First-principles data

GGA-PBEsol run on LiInSeS (I2_12_12_1) finished: m_e* = 0.24 m0
r²SCAN run on Ir2CuGa2 intermetallic (P4/mbm) finished: imaginary part of the interband dielectric function at 3 eV = 8.2, imaginary part of the interband dielectric function at 5 eV = 9.0
r2SCAN+rVV10 run on CdSbO3 (R3) finished: bulk modulus B = 128 GPa
r²SCAN run on thorium germanide ThGe (P6_3/mmc) finished: cell volume per atom = 29 Å³ per atom [measured: ThGe (Fm-3m): volume = 27.45 Å³/atom (diffraction)]
r²SCAN run on silver iridium oxide AgIrO3 (F-43m) (remark: the magnetic order is undecided) finished: maximum magnetic moment on an individual atom = 0.19 μ_B, magnetization = 0.10 T, magnitude of the spin polarisation of the Fermi-level density of states = 21 %, energy of the lowest non-ferromagnetic order relative to the ferromagnetic state = 2 meV per magnetic atom
r2SCAN+rVV10 run on PdSb2(110) [Pa-3] deposited on UN2(110) [Fm-3m] (remark: this method failed a lab check: work of separation) finished: W_sep = 1.52 J/m2
r2SCAN with HSE06 band edges run on LiVO2(TeO3) (P212121), Li on Te's site finished: zero-phonon line energy E_ZPL for capture of a hole by the defect with charge 0 = 2.08 eV, relaxation energy E_rel (hole capture, initial charge 0) = 2.11 eV
r²SCAN run on ZnSi2Se (R3m), (0001) facet (remark: may be polar) finished: surface energy = 0.9 J/m2
r²SCAN run on FeAu2In intermetallic (Pmmm) finished: E_form = 0.0 eV per atom
r2SCAN shifted to the HSE06 gap run on RbRh(SO4)2 (C2/m) finished: long-wavelength limit of the optical refractive index n_∞ = 1.75, ion-clamped dielectric constant = 3.05, refractive index at 589 nm = 1.78, long-wavelength birefringence = 0.035, Δn(589 nm) = 0.045, constringence = 30
r²SCAN run on Ir2Zn5 intermetallic (C2/c) finished: DOS at E_F with SOC = 0.21 per eV per atom, cohesive energy E_c including the spin-orbit interaction = 3.10 eV per atom
r²SCAN run on Sc2TaRu3 intermetallic (Cmmm) finished: reflection dip wavelength λ_dip = 480 nm, minimum reflectance of the dip = 49 %
r²SCAN run on Nb2Ge (I4/mcm) finished: cell volume per atom = 17 Å³ per atom
r²SCAN run on L10 FePd, calculated at 600 K finished: median MFP of heat-carrying phonons = 4.1 nm, median v_g (heat carriers) = 2.7 km s⁻¹, thermal-conductivity-weighted median phonon lifetime = 1.5 ps
r2SCAN+rVV10 shifted to the HSE06 gap run on GeSbF5 (P1) finished: energy at which direct absorption first reaches 1 per micrometre = 5.63 eV, calculated offset of the absorption onset above the band gap = 0.00 eV, energy at which direct absorption first reaches 10 per micrometre = 5.82 eV, 589 nm absorption coefficient due to k-conserving transitions = 0.00 per μm, photovoltaic efficiency limit of a 0.5 μm film from direct optical transitions = 0.0 %
r²SCAN run on Ca3Cu4Sn4 intermetallic (Immm) finished: main component V_zz of the EFG tensor at Cu = -2.06 ×10²¹ V/m², asymmetry parameter of the electric field gradient at Cu = 0.34, magnitude of the Cu quadrupole coupling constant = 11.0 MHz, Cu NQR frequency ν_NQR (highest line) = 5.58 MHz
r2SCAN+rVV10 run on GdBiO2I2 (P4mm) finished: E_form = -2.0 eV per atom
r2SCAN+rVV10 run on CuC10N2H8Cl4 (P-1) finished: bulk modulus B = 13 GPa
r2SCAN with HSE06's shift run on amorphous La0.53Si0.26Al0.21O1.63 (remark: a learned potential made the glass) finished: calculated Tauc gap = 5.827 eV, refractive index at 633 nm = 1.856
r2SCAN shifted to the HSE06 gap run on AcZrSbO6 (P-31c) finished: index of refraction at 589 nm for light polarized perpendicular to the c-axis = 1.94, refractive index for 589 nm light polarised parallel to the c-axis = 1.88
r2SCAN+rVV10 run on C12H12NaO12Yb (C222_1) finished: Yb local moment = 0.95 μ_B
PET-OMat-S (machine-learned potential) run on niobium molybdenum aluminum boride Nb3MoAl2B2 (P3m1) (remark: without LO-TO splitting) finished: ω_max(Γ) = 651 cm⁻¹
r²SCAN run on lanthanum yttrium silver sulfide La2YAgS5 (Cmc2_1) finished: energy above the ground-state hull = 42 meV/atom, atomization energy per atom = 5.36 eV per atom, density ρ = 5.08 g/cm³
r²SCAN run on orthorhombic Nd2TiO5 finished: √⟨u_a²⟩ of Nd at 298 K = 0.070 Å, √⟨u_b²⟩ of Nd at 298 K = 0.061 Å, √⟨u_c²⟩ of Nd at 298 K = 0.070 Å, √⟨u_a²⟩ of Ti at 298 K = 0.062 Å, √⟨u_b²⟩ of Ti at 298 K = 0.068 Å, √⟨u_c²⟩ of Ti at 298 K = 0.063 Å
PET-OMat-S+D3(BJ) (machine-learned potential) run on lithium barium hydride LiBaH3 (Pm-3m) finished: cell volume per atom = 12 Å³ per atom
HSE06 + SOC run on strontium gallium aluminum selenide SrGaAlSe4 (P4/nbm), free holes finished: thermopower at 300 K for a doping level of 1e+18 cm⁻³ = 616 uV/K, thermopower at 300 K for a doping level of 1e+19 cm⁻³ = 418 uV/K, thermopower at 300 K for a doping level of 1e+20 cm⁻³ = 224 uV/K, thermopower at 300 K for a doping level of 1e+21 cm⁻³ = 62 uV/K
r²SCAN run on Sr2CuIn3 intermetallic (Fmmm) finished: Sr 4d contribution to N(E_F) in states per eV per Sr atom = 0.46, Cu 3d contribution to N(E_F) in states per eV per Cu atom = 0.13, In 5s contribution to N(E_F) in states per eV per In atom = 0.021, In 5p contribution to N(E_F) in states per eV per In atom = 0.59
band alignment in G0W0 (on r2SCAN's bands) run on RbClO4 (P6_3mc), (10-10) facet (remark: the crystal distorts in a learned potential) finished: surface ionisation potential of the most stable crystal face from one-shot GW = 10.15 eV, E_vac − E_CBM (G0W0, most stable face) = 0.09 eV
r²SCAN run on TaFeRh2 (P4/mmm) finished: rigidity modulus = 109 GPa, elastic modulus = 285 GPa, Poisson's coefficient ν = 0.30, density ρ = 12.9 g/cm³, bulk modulus (K) = 242 GPa, universal anisotropy index A^U = 0.43
r2SCAN+rVV10 run on cesium scandium gallium sulfide Cs2ScGaS4 (Fddd) finished: mean Bader basin volume V_Bader of Cs = 40.2 Å3, mean Bader basin volume V_Bader of Sc = 11.2 Å3, mean Bader basin volume V_Bader of Ga = 12.6 Å3, mean Bader basin volume V_Bader of S = 37.5 Å3
PET-OMat-S (machine-learned potential) run on ScZn2Al (P4/mmm) finished: lowest optical-branch frequency at the BZ center (negative for an imaginary mode) = 106.2 cm⁻¹
r2SCAN with HSE06 band edges run on CaGe4O9 (C2), V_Ge center, Wyck. 4c, x/a = 0.22, y/b = 0.29, z/c = 0.32 (remark: further charges may be stable) finished: (3+/2+) triple donor level above the valence band = 1.42 eV, (3+/2+) triple donor level below the conduction band = 3.74 eV, (2+/0) transition level above the valence band = 2.21 eV, (2+/0) transition level below the conduction band = 2.95 eV, (0/−) acceptor level above the valence band = 2.84 eV, (0/−) acceptor level below the conduction band = 2.33 eV